Computed values

Calculations on Lu2OsAg (space group Fm-3m) with r2SCAN yield an ε2^inter(0.5 eV) of 2.1, an ε2^inter(0.75 eV) of 5.8, an ε2^inter(1 eV) of 22, an ε2^inter(1.25 eV) of 44, an ε2^inter(1.5 eV) of 27 and an ε2^inter(2 eV) of 12.

With r2SCAN, we obtain for VCrRuSi (space group F-43m) a theoretical E_gap of 0.00 eV.

With r²SCAN+rVV10, we obtain for Ag2ScAlSe4 (silver scandium aluminum selenide) (space group Pmn21, #31) (temp. 300 K) a cubic anharmonicity of the forces at classical thermal amplitudes as a percentage of the harmonic term of 23, a 4ph percentage of the scattering rate of heat-carrying modes of 31 and a coherence contribution to lattice thermal conductivity in percent of 38.

With r2SCAN, we obtain for Sr3AlO4F (space group I4/mcm, #140) an average on-site force constant of Sr of 127 N/m, an average on-site force constant of Al of 458 N/m, an average on-site force constant of O of 179 N/m and an average on-site force constant of F of 81 N/m.

With r2SCAN, we obtain for Zr3PN6 (space group Cmc21) a partial DOS of Zr 4d states at EF per eV and Zr atom of 0.043, a partial DOS of P 3p states at EF per eV and P atom of 0.003 and a partial DOS of N 2p states at EF per eV and N atom of 0.15.

Calculations on the Ce-Pd-Sn compound CePd2Sn2 (space group P21/m, #11) with r2SCAN yield a volume scaling exponent of the magnetic moment of 0.48 and an incompressibility K of 97.7 GPa.

Calculations on the Y-Ru-Cu compound Y4Ru2Cu (space group R-3m, #166) with r2SCAN yield a real part of the dielectric function at 633 nm of -4.0 and an imaginary part of the dielectric constant at a wavelength of 633 nm of 21.

With r2SCAN, we obtain for Co8Al3C (cobalt aluminum carbide) (space group P422, #89) a volume per atom of 11.3 Å³ per atom.

With PBEsol, we obtain for the Li-Ce-Bi compound Li3CeBi2 (space group P-3m1, #164) (+1.5% (10-10) biaxial strain) a lowest zone-center optical phonon frequency (negative if imaginary) of 62.96 cm-1.

With HSE06 + SOC, we obtain for Ag2CdSiTeSe3 (space group Cm) an intrinsic σ/τ at 900 K of 0.0048 ×10¹⁸ per Ω m s.

Calculations on Im-3m Cs(100) on P21/m Ir4Si5(001) with r²SCAN+rVV10 yield a work of separation of 1.22 J/m2, a closest atomic contact across the interface of 3.15 Å and a CPD of -2.26 eV.

With PBEsol, we obtain for the Zr2CN(100) surface (space group Fd-3m, #227) an electron work function of 2.97 eV.

With r²SCAN with HSE06 band edges, we obtain for interstitial Al in InAl2P3 (space group Cc) (remark: further charges may be stable) a ZPL (h⁺ capture at q = +2) of 1.20 eV, a lattice relaxation energy for hole capture by the +2 charge state of 0.14 eV, an emission peak energy for radiative hole capture in charge state +2 of 1.06 eV and an emission FWHM at 300 K for hole capture in charge state +2 of 0.20 eV.

With r2SCAN, we obtain for LaAgOTe (space group P4/nmm, #129) a B/G of 2.06, a speed of sound (longitudinal) of 3.92 km/s, a vt of 2.13 km/s, an average acoustic velocity of 2.38 km/s, a Debye temperature of 251 K and a theoretical minimum κL of 0.57 W m⁻¹ K⁻¹.

Calculations on a film of K(111) on Bi2Se3(0001) with r²SCAN+rVV10 (remark: this method failed a lab check: work of separation) yield a work of separation of 0.893 J/m2.

Calculations on NbCrN (niobium chromium nitride) (space group P4/nmm, #129) (+2% [001] uniaxial strain, lateral dimensions fixed) with r2SCAN (remark: without LO-TO splitting) yield a highest phonon wavenumber at q = 0 (without LO–TO splitting) of 560 cm-1.

Calculations on a 2D sheet of zirconium diselenide (ZrSe2) (space group R-3m, #166) (4-layer-thick film) with r²SCAN+D3(BJ) yield a cleaving energy of 0.34 J/m2.

With r²SCAN+rVV10, we obtain for Ba2PtAu3Sb4 (space group P-4m2) a ħω_p (intraband, unscreened) of 3.97 eV, a minimum unscreened plasma energy over polarizations of 2.45 eV, a lowest plasmon energy ħω_pl of 11.51 eV, a solar absorptance of an opaque sample of 43 %, a visible light transmittance of a 10 nm film of 31 % and a spectral width of the hyperbolic regime of 0.00 eV.

Calculations on BaY2Ge3O10 (space group P21/m, #11) with r2SCAN yield a me* at 4° from a of 0.45 m_0, an electron effective mass along b of 0.48 m_0 and an effective electron mass at 4° to the ab-plane normal of 0.51 m_0.

Calculations on CdRuNi2C (cadmium ruthenium nickel carbide) (space group P4/mmm, #123) ([100] axis strained uniaxially by +4.5%) with MN15-L yield a theoretical E_gap of 0.00 eV.

Calculations on Na2HgTe2 (sodium mercury telluride) (space group I4/mmm, #139) with MACE-MPA-0 (machine-learned potential) yield a formation enthalpy of -0.62 eV/atom.

Calculations on Heusler Ni2NbGa (space group Fm-3m, #225) with r2SCAN yield a bulk modulus B of 203 GPa.

With r²SCAN+U, we obtain for HfMoO4 (hafnium molybdenum oxide) (space group I41/amd, #141) a Curie–Weiss temperature of 61 K.

With r²SCAN+rVV10, we obtain for CaY2Po4 (space group P2/m) a theoretical E_gap of 0.67 eV.

With PBEsol, we obtain for SrMg2As2 (strontium magnesium arsenide) (space group P-3m1, #164) ([0001] axis strained uniaxially by +3%) (remark: without LO-TO splitting) a highest phonon wavenumber at q = 0 (without LO–TO splitting) of 268 cm-1.

With r²SCAN with HSE06's shift, we obtain for amorphous Zr22.1Si6.5La3.7Hf1.7O66 (remark: a learned potential made the glass) a theoretical optical gap E_opt from Tauc extrapolation of 5.386 eV and a refractive index at 633 nm of 2.053.

Calculations on YRh2B2 (yttrium rhodium boride) (space group I4/mmm, #139) with r2SCAN yield a magnitude of CQ(B) of 0.805 MHz and a highest pure quadrupole resonance frequency of boron of 0.402 MHz.

Calculations on SnGe3 (tin germanide) (space group P-4m2, #115) with r²SCAN+rVV10 yield a formation enthalpy of 0.05 eV/atom.

Calculations on Bi2Cu(SeO3)4 (space group P21/c, #14) with r²SCAN shifted to the HSE06 gap yield a refractive index in the long-wavelength limit of 1.94, an optical permittivity ε_opt of 3.76, a refractive index at 589 nm of 1.98, an optical birefringence (λ → ∞) of 0.072, a birefringence at 589 nm of 0.079 and a νd of 32.

With r²SCAN+rVV10, we obtain for the (0001) facet of Dy6IrO12 (dysprosium iridium oxide) (space group R-3, #148) (remark: 4f levels left out) a surface electron affinity at the semilocal level of 5.21 eV and a surface semilocal ionization energy of 6.16 eV.

With PET-OMAD-S (machine-learned potential), we obtain for the Hf-Nb-Mo compound HfNb2Mo (space group P4/mmm, #123) (shear strain of +4.5% between the [001] and [100] directions) a lowest zone-center optical phonon frequency (negative if imaginary) of 101.0 cm-1.

With r²SCAN+rVV10, harmonic, we obtain for 1T-NbTe2 (space group P-3m1) a r2SCAN-calculated lowest optical vibrational frequency at Γ (minus sign for imaginary modes) of 111 cm-1, a highest optical phonon frequency at the Gamma point calculated with r2SCAN without LO/TO splitting of 263 cm-1, an ω_min at cell-doubling q-points (r2SCAN, negative if imaginary) of 24 cm-1, a r2SCAN+vdW most imaginary phonon frequency (negative, or 0 if there are no imaginary modes) of -78 cm-1 and a max. phonon freq. (r2SCAN) of 263 cm-1. In the lab, NbTe2 (monoclinic distorted 1T, C2/m) shows a highest zone-centre phonon of 254.1 cm⁻¹ (Raman spectroscopy).